Simulation summary

When villiaumite (sodium fluoride) (uniaxial strain ∥ [110]: -1%) is calculated with GGA-PBEsol, the minimum optical phonon frequency ω_min at the Γ point (imaginary modes negative) is 244.0 cm-1.

We ran r²SCAN+rVV10 on monoclinic Cu2Zn2Al4Te9 in C2, #5 and found that its mean atomic volume is 29 Å3/atom.

When a two-dimensional (2D) nanosheet of monoclinic MgZnCl4 in P2/m, #10 (1-layer) is calculated with PBE+D3(BJ), the energy of cleavage is 0.2 J m-2.

We ran r²SCAN on trigonal Rb3BrF2 in P-3m1, #164 and found that its Fröhlich αe is 4.25, its Fröhlich polaron binding energy for electrons is 119.3 meV, its Fröhlich hole–LO-phonon coupling constant α is 13.06, its mode-averaged longitudinal polar-optical phonon energy is 26 meV, its electronic dielectric constant used for the polaron calculation is 2.26 and its static dielectric constant ε0 in the Fröhlich polaron model is 6.1.

When K2Te in P-62m is calculated with r²SCAN+rVV10, the net magnetic moment μ is 0.0 Bohr magnetons per atom.

When rhombohedral LuAc3Te6 in R-3c, #167 is calculated with r²SCAN+rVV10, the formation energy from the elements is -1.8 eV/atom.

Experimentally, unstrained Li (Im-3m) has a resistivity of 9.3 μΩ cm (293 K) and a resistivity of 9.35 μΩ cm (298 K). Experimentally, unstrained Li (phase not stated) has an electron–phonon coupling constant of 0.41 (empirical, from tunnelling, Tc and specific heat). When hexagonal close-packed metallic lithium (uniaxial strain ∥ [0001]: -1.5%) is calculated with GGA-PBEsol, the phonon-limited basal-plane resistivity at 300 K is 10.24 μΩ·cm, the phonon contribution to the c-axis resistivity at 300 K is 9.909 μΩ·cm, the electron-phonon coupling constant λ is 0.376 and the mean free path le of conduction electrons at 300 K is 10.24 nm.

We ran HSE on monoclinic Na2PaF7 in C2/c, #15 and found that its calculated E_gap is 6.5 eV.

When tetragonal W3Mo in P4/mmm, #123 is calculated with EAM (force field), the mean atomic volume is 16 Å3/atom.

We ran HSE on RbBi2AuO4 in C2 and found that its calculated E_gap is 3.3 eV.

When orthorhombic AcPt2Pb in Imma, #74 is calculated with r²SCAN+rVV10, the D_calc is 13.78 g/cm³, the cohesive energy Ec is 5.59 eV/atom and the electronic density of states at the Fermi level N(EF) is 0.517 per eV per atom.

Experiment gives PtI2 (P21/c) a density of 7.65 g/cm³. Experiment gives PtI2 (phase not stated) a cohesive energy of 2.87 eV per atom (heats of formation). When tetragonal platinum diiodide (PtI2) in P41212, #92 is calculated with r²SCAN+rVV10, the D_calc is 7.66 g/cm³ and the cohesive energy Ec is 3.10 eV/atom.

When hexagonal YPd3H in P63/mmc, #194 is calculated with r²SCAN, harmonic, the lowest Γ-point optical phonon frequency (r2SCAN, negative if imaginary) is 93 cm-1, the r2SCAN wavenumber of the highest optical mode at Γ excluding the non-analytical term is 1131 cm-1, the lowest phonon frequency at cell-doubling wave vectors from r2SCAN (negative values denote imaginary modes) is 57 cm-1, the r²SCAN minimum phonon frequency (negative if imaginary, otherwise set to 0) is 0 cm-1, the max. phonon freq. (r2SCAN) is 1149 cm-1 and the first moment of the normalized r2SCAN phonon density of states is 302 cm-1.

When orthorhombic VCrSi4 in Cmmm, #65 is calculated with r²SCAN, the mean atomic volume is 12 Å3/atom.

We ran r²SCAN on hexagonal Ca3NbBi5 in P63/mcm, #193 and found that its D_calc is 8.06 g/cm³, its E_hull (compound itself excluded from the hull) is 81 meV per atom, its cohesive energy Ec is 3.23 eV/atom and its electronic density of states at the Fermi level N(EF) is 0.53 per eV per atom.

We ran GGA-PBEsol on cubic rubidium sulphide and found that its minimum optical phonon frequency ω_min at the Γ point (imaginary modes negative) is 82.86 cm-1, its isotropic average of the lattice thermal conductivity tensor at 300 K is 2.623 W/m·K and its mean phonon thermal conductivity κph at 300 K, excluding phonon-isotope scattering is 2.639 W/m·K.

We ran RPBE on tetragonal LaY2Ge6 in P-4m2, #115 (compare: mixture) and found that its V_RPBE is 22.96 Å3/atom and its formation energy computed using the RPBE functional is -0.600 eV/atom.

When PbBi2O3(TeO3) in Cmc21 is calculated with r²SCAN, the formation energy from the elements is -1.2 eV/atom.

We ran r²SCAN on tetragonal potassium tetraoxoruthenate(VII) (KRuO4) in I41/a, #88 and found that its calculated direct gap Eg^dir is 0.39 eV.

We ran PET-OMAD-S (machine-learned potential) on rhombohedral AlBN2 in R3m, #160 (uniaxial strain ∥ [0001]: -0.5%) and found that its mean atomic volume is 8 Å3/atom.

We ran HSE on rhombohedral Ca2SbBr in R-3m, #166 and found that its calculated direct gap Eg^dir is 1.54 eV.

In the lab, TiAl3 (I4/mmm) shows a resistivity of 20 μΩ cm (film, approximate value). When D022 titanium trialuminide in I4/mmm, #139 (3 GPa) is calculated with GGA-PBEsol, the minimum optical phonon frequency ω_min at the Γ point (imaginary modes negative) is 211.0 cm-1, the phonon-limited basal-plane resistivity at 300 K is 8.958 μΩ·cm, the phonon contribution to the c-axis resistivity at 300 K is 9.645 μΩ·cm, the electron-phonon coupling constant λ is 0.154 and the mean free path le of conduction electrons at 300 K is 16.44 nm.

When tavorite lithium iron fluorosulphate in P-1, #2 (start: r²SCAN) is calculated with spin-polarised G0W0 from r²SCAN, the G0W0 quasiparticle energy of the lowest unoccupied d level measured from EC (r2SCAN start) is 0.00 eV.

We ran PBEsol+D3 on wurtzite magnesium selenide in P63mc, #186 and found that its harmonic average of the effective mass of holes over crystal directions is 0.501 m₀.

When NaMnGe2O6 (C2/c) is measured, the ordered moment is 1.92 μB (for Mn, 3 K, neutron powder diffraction). When monoclinic NaMnGe2O6 in C2/c, #15 is calculated with r²SCAN+rVV10, the largest site-resolved magnetic moment is 3.28 μB, the magnetisation μ0M is 0.41 T and the min(E_non-FM) − EFM is 2 meV per magnetic atom.

When AuCu3 (Pm-3m) at ambient pressure is measured, the bulk modulus is 152 GPa. When L12 AuCu3 in Pm-3m, #221 (8 GPa) is calculated with PET-OMAD-S (machine-learned potential), the bulk elastic modulus is 201 GPa.

We ran HSE on tetragonal CaBe5N4 in I-4, #82 and found that its calculated direct gap Eg^dir is 4.67 eV.

We ran PET-OMAD-S (machine-learned potential) on cubic NaLi3O2 in Pn-3m, #224 and found that its mean atomic volume is 10 Å3/atom.

We ran r²SCAN on hexagonal K6RuAs4 in P63mc, #186 and found that its net magnetic moment μ is 0.0 Bohr magnetons per atom.

When Ni (Fm-3m) is measured, the mean surface energy is 1.94 J/m² (at melting point, in vacuum, zero creep). When the (111) surface of γ-nickel is calculated with r²SCAN+rVV10, the surface formation energy is 2.5 J m-2.

We ran GGA-PBE on orthorhombic In2GaP2As in Imm2, #44 (biaxially strained by +1.5% in the (001) plane, cell otherwise fixed) and found that its strain energy is 4.446 meV per atom and its mean biaxial stress (tension positive) is 1.851 GPa.

When rock salt strontium monotelluride in Fm-3m, #225 (uniaxial strain ∥ [001]: -3%) is calculated with PET-MAD-S 1.6+D3(BJ) (machine-learned potential), the strain energy is 9.931 meV per atom and the stress along the uniaxial loading direction (positive for tension) is -3.093 GPa.